Computed values

* tetragonal AlNi2Zr2Sb in I-42d, #122: DFT (r2SCAN) average volume per atom 18.2 Å³ per atom
* BaMg in Imma: DFT (r2SCAN) average volume per atom 41.1 Å³ per atom
* hexagonal HfTe in P-6m2, #187: DFT (r2SCAN) (remark: doubtful: two programs disagree under PBEsol) average volume per atom 23.4 Å³ per atom
* cubic PdLi2Sb in F-43m, #216: DFT (r2SCAN) average volume per atom 15.9 Å³ per atom
* hexagonal Zn3Pd2Sc in P6/mmm, #191: TM average volume per atom 15.8 Å³ per atom
* monoclinic CoV10 in C2/m, #12: DFT (r2SCAN) average volume per atom 12.9 Å³ per atom
* tetragonal Mg2Na2KF7 in I4/mmm, #139: r²SCAN+rVV10 average volume per atom 12.4 Å³ per atom
* La3Ir0.375Ta0.625O7 in Cmcm, random alloy: DFT (r2SCAN) average volume per atom 14.9 Å³ per atom
* triclinic WOBr2I2 in P1, #1: rev-vdW-DF2 average volume per atom 28.7 Å³ per atom
* Mo2TaNbAs6 in Cm, at 12 GPa: DFT (r2SCAN) average volume per atom 16.8 Å³ per atom
* orthorhombic ordered Ba0.5Ca0.5Au2Si2 in Cmmm, #65: hybrid DFT (HSE06) average volume per atom 20.1 Å³ per atom
* monoclinic BiInS2 in C2/m, #12: hybrid DFT (HSE06) average volume per atom 25.8 Å³ per atom
* HfAuLi2 in F-43m: DFT (LDA) average volume per atom 15.7 Å³ per atom
* tetragonal PbAgSeF in P4/nmm, #129, (001) in-plane biaxial strain of -0.5%: DFT (r2SCAN) average volume per atom 20.2 Å³ per atom
* orthorhombic Hf7Sc in Immm, #71: DFT (r2SCAN) average volume per atom 22.7 Å³ per atom
* Sr2Pd3Ga4Al in P-4m2: DFT (r2SCAN) average volume per atom 20.1 Å³ per atom
* cubic ordered VW0.5Mo0.5 in Fm-3m, #225: DFT (r2SCAN) average volume per atom 14.3 Å³ per atom
* FeTl2 in I41/amd: DFT (PBEsol) average volume per atom 22.7 Å³ per atom
* tetragonal RhCo4 in I4/m, #87: DFT (LDA) average volume per atom 10.8 Å³ per atom
* tetragonal Pt2MnSc in P4/mmm, #123: DFT (r2SCAN) average volume per atom 15.9 Å³ per atom
* orthorhombic C5H7CdCl2NO2 in P212121, #19: r²SCAN+rVV10 average volume per atom 12.1 Å³ per atom [lab value: volume 12.53 Å³/atom (268 K, diffraction)]
* rhombohedral Cu12PtCo in R-3, #148: MACE-MPA-0 (machine-learned potential) (remark: not the ground state) average volume per atom 12.3 Å³ per atom
* monoclinic ZnAu4Pd in C2/m, #12: DFT (r2SCAN) average volume per atom 16.5 Å³ per atom
* orthorhombic InAl2Y6Mg3 in Immm, #71: PET-OMat-S (machine-learned potential) average volume per atom 25.5 Å³ per atom